Simulation summary

[DFT-r2SCAN] PbInI2Cl (Cmcm, No. 63): electronic band gap at the r2SCAN level without SOC = 2.41 eV
[DFT-r2SCAN] BaNb2O3(PO4)2 (R-3m, No. 166): electronic band gap at the r2SCAN level without SOC = 2.51 eV; vs measured: band gap 3.55 eV (powder, UV/Vis spectroscopy)
[DFT-r2SCAN] Cd(CH4N2S)2(SCN)2 (P-1): electronic band gap at the r2SCAN level without SOC = 3.88 eV